First-principles data

When atokite (Pd3Sn) is calculated with PET-OMAD-S (machine-learned potential), the linear CTE α_avg (300 K) is 12.90 ×10⁻⁶ K⁻¹, the heat-capacity-weighted average of the mode Grüneisen parameters at 300 K is 2.476, the constant-pressure heat capacity (Cp) at 300 K is 99.00 J/(mol K) and the standard entropy at 298.15 K is 152.36 J/(mol K). In experiments on Pd3Sn (Pm-3m), the linear thermal expansion coefficient is 12.8 10⁻⁶/K (293 K).
When ScAlIr2 (P4/mmm) is calculated with PBEsol, the linear CTE α_avg (300 K) is 7.917 ×10⁻⁶ K⁻¹, the heat-capacity-weighted average of the mode Grüneisen parameters at 300 K is 1.961, the constant-pressure heat capacity (Cp) at 300 K is 92.40 J/(mol K) and the standard entropy at 298.15 K is 115.52 J/(mol K).
When wurtzite GaP (P63mc) is calculated with r2SCAN, the linear CTE α_avg (300 K) is 4.566 ×10⁻⁶ K⁻¹, the heat-capacity-weighted average of the mode Grüneisen parameters at 300 K is 0.676, the constant-pressure heat capacity (Cp) at 300 K is 43.54 J/(mol K) and the standard entropy at 298.15 K is 51.26 J/(mol K). Experiment gives GaP (F-43m) a Grüneisen parameter of 0.76 (high-temperature value, thermal expansion), a heat capacity of 43.2 J/(mol K) (300 K) and a standard entropy of 50.5 J/(mol K) (298.15 K, adiabatic calorimetry). Experiment gives GaP (zincblende, F-43m) a linear thermal expansion coefficient of 5.3 10⁻⁶/K (300 K).
We ran r2SCAN on Sr2BrCl3 (P-4m2) and found that its linear CTE α_avg (300 K) is 23.48 ×10⁻⁶ K⁻¹, its heat-capacity-weighted average of the mode Grüneisen parameters at 300 K is 1.883, its constant-pressure heat capacity (Cp) at 300 K is 150.66 J/(mol K) and its standard entropy at 298.15 K is 242.94 J/(mol K).
We ran r2SCAN on NaCl-type RbH (remark: doubtful) and found that its linear CTE α_avg (300 K) is 36.07 ×10⁻⁶ K⁻¹, its heat-capacity-weighted average of the mode Grüneisen parameters at 300 K is 1.103, its constant-pressure heat capacity (Cp) at 300 K is 40.26 J/(mol K) and its standard entropy at 298.15 K is 62.88 J/(mol K).
When In2BiP (P-4m2) is calculated with PET-OMAD-S (machine-learned potential), the linear CTE α_avg (300 K) is 3.462 ×10⁻⁶ K⁻¹, the heat-capacity-weighted average of the mode Grüneisen parameters at 300 K is 0.378, the constant-pressure heat capacity (Cp) at 300 K is 95.00 J/(mol K) and the standard entropy at 298.15 K is 169.36 J/(mol K).
When Cs2SiH6 (Fm-3m) is calculated with PET-OMAD-S (machine-learned potential) (remark: doubtful), the linear CTE α_avg (300 K) is 40.98 ×10⁻⁶ K⁻¹, the heat-capacity-weighted average of the mode Grüneisen parameters at 300 K is 1.621, the constant-pressure heat capacity (Cp) at 300 K is 116.28 J/(mol K) and the standard entropy at 298.15 K is 162.63 J/(mol K).
When rock-salt YSb (Fm-3m) is calculated with PBEsol, the linear CTE α_avg (300 K) is 10.34 ×10⁻⁶ K⁻¹, the heat-capacity-weighted average of the mode Grüneisen parameters at 300 K is 1.444, the constant-pressure heat capacity (Cp) at 300 K is 48.86 J/(mol K) and the standard entropy at 298.15 K is 77.80 J/(mol K).
When chalcopyrite CuAlSe2 (I-42d) is calculated with r2SCAN, the linear CTE α_avg (300 K) is 7.997 ×10⁻⁶ K⁻¹, the heat-capacity-weighted average of the mode Grüneisen parameters at 300 K is 0.982, the constant-pressure heat capacity (Cp) at 300 K is 92.32 J/(mol K) and the standard entropy at 298.15 K is 133.00 J/(mol K).
When Sc2PS (P4/mmm) is calculated with PET-OMAD-S (machine-learned potential), the linear CTE α_avg (300 K) is 9.501 ×10⁻⁶ K⁻¹, the heat-capacity-weighted average of the mode Grüneisen parameters at 300 K is 1.428, the constant-pressure heat capacity (Cp) at 300 K is 89.24 J/(mol K) and the standard entropy at 298.15 K is 93.64 J/(mol K).
We ran r2SCAN on Ti3AlC (Pm-3m) and found that its linear CTE α_avg (300 K) is 6.339 ×10⁻⁶ K⁻¹, its heat-capacity-weighted average of the mode Grüneisen parameters at 300 K is 1.297, its constant-pressure heat capacity (Cp) at 300 K is 104.40 J/(mol K) and its standard entropy at 298.15 K is 108.25 J/(mol K).
We ran r2SCAN on Rb2HCl (P4/mmm) and found that its linear CTE α_avg (300 K) is 37.07 ×10⁻⁶ K⁻¹, its heat-capacity-weighted average of the mode Grüneisen parameters at 300 K is 1.463, its constant-pressure heat capacity (Cp) at 300 K is 95.56 J/(mol K) and its standard entropy at 298.15 K is 165.28 J/(mol K).
We ran PBEsol on CoGa (R-3m) and found that its linear CTE α_avg (300 K) is 11.78 ×10⁻⁶ K⁻¹, its heat-capacity-weighted average of the mode Grüneisen parameters at 300 K is 2.098, its constant-pressure heat capacity (Cp) at 300 K is 48.06 J/(mol K) and its standard entropy at 298.15 K is 58.76 J/(mol K).
When pyrite-type MgSe2 (Pa-3) is calculated with PET-OMAD-S (machine-learned potential), the linear CTE α_avg (300 K) is 13.54 ×10⁻⁶ K⁻¹, the heat-capacity-weighted average of the mode Grüneisen parameters at 300 K is 1.180, the constant-pressure heat capacity (Cp) at 300 K is 71.25 J/(mol K) and the standard entropy at 298.15 K is 103.53 J/(mol K).
We ran r2SCAN on ZrSc2Al9 (P-3m1) and found that its linear CTE α_avg (300 K) is 11.27 ×10⁻⁶ K⁻¹, its heat-capacity-weighted average of the mode Grüneisen parameters at 300 K is 1.560, its constant-pressure heat capacity (Cp) at 300 K is 271.7 J/(mol K) and its standard entropy at 298.15 K is 277.8 J/(mol K).
We ran PBEsol on ZrAl3 (R-3m) and found that its linear CTE α_avg (300 K) is 11.18 ×10⁻⁶ K⁻¹, its heat-capacity-weighted average of the mode Grüneisen parameters at 300 K is 1.647, its constant-pressure heat capacity (Cp) at 300 K is 92.12 J/(mol K) and its standard entropy at 298.15 K is 99.72 J/(mol K). Experiment gives ZrAl3 (tetragonal, I4/mmm) a linear thermal expansion coefficient of 12.1 10⁻⁶/K.